Q: What does PBEsol+DMFT give for Sn₂Rh (space group I4/mcm)?
A: The γ_el is 2.913 mJ/(mol K²).

Task: estimate the PBEsol+DMFT result for NbHf₂Se₃Te₃ (space group P3m1).
Answer: γ_el 12.096 mJ/(mol K²)

Q: What does PBEsol+DMFT give for CuNi₂ (space group P3̄m1) (+1.5% biaxial strain in the (0001) plane)?
A: The γ_el is 42.69 mJ/(mol K²).

In experiments on RuO2 (P42/mnm), the Sommerfeld coefficient is 5.13 mJ/(mol K²) (from 1.1 to 10 K, from the heat capacity, on a single crystal).
Q: What does PBEsol+DMFT give for RuO₂ (space group P4₂/mnm) (+4.5% shear strain between [100] and [001])?
A: The γ_el is 14.091 mJ/(mol K²).

Task: estimate the PBEsol+DMFT result for LiZrCoPb (space group P42/mmc).
Answer: γ_el 11.148 mJ/(mol K²)

Task: estimate the PBEsol+DMFT result for Fe6SiGe2 (space group P-62m).
Answer: γ_el 226.62 mJ/(mol K²)

Task: estimate the PBEsol+DMFT result for NbHfPbBaO₆ (space group I4̄m2).
Answer: γ_el 13.91 mJ/(mol K²)

Task: estimate the PBEsol+DMFT result for CuFeSb (space group P4/nmm).
Answer: γ_el 58.44 mJ/(mol K²)

Experiment gives Pt0.5Ni0.5 (alloy, disordered fcc, Fm-3m) a Sommerfeld coefficient of 12.81 mJ/(mol K²) (polycrystal, disordered, low-temperature specific heat).
Task: estimate the PBEsol+DMFT result for PtNi (space group R-3m).
Answer: γ_el 24.22 mJ/(mol K²)

Q: What does PBEsol+DMFT give for Ni₃Pt₅Co₂ (space group C2/m)?
A: The γ_el is 112.0 mJ/(mol K²).

Task: estimate the PBEsol+DMFT result for NbPdGa (space group Fmm2).
Answer: γ_el 2.958 mJ/(mol K²)

Task: estimate the PBEsol+DMFT result for a CoNdAsO(101) slab (space group P4/nmm) (3.5 Å film).
Answer: γ_el 5.072 mJ/(mol K²)

Task: estimate the PBEsol+DMFT result for Al₂Pt₂CoLa (space group Cccm).
Answer: γ_el 5.766 mJ/(mol K²)

Q: What does PBEsol+DMFT give for Ni₃LuSi₂ (space group P6/mmm)?
A: The γ_el is 9.366 mJ/(mol K²).

Task: estimate the PBEsol+DMFT result for Ru₄ZrMg (space group F4̄3m).
Answer: γ_el 20.826 mJ/(mol K²)

Q: What does PBEsol+DMFT give for VWTiC₃ (space group P3m1)?
A: The γ_el is 7.368 mJ/(mol K²).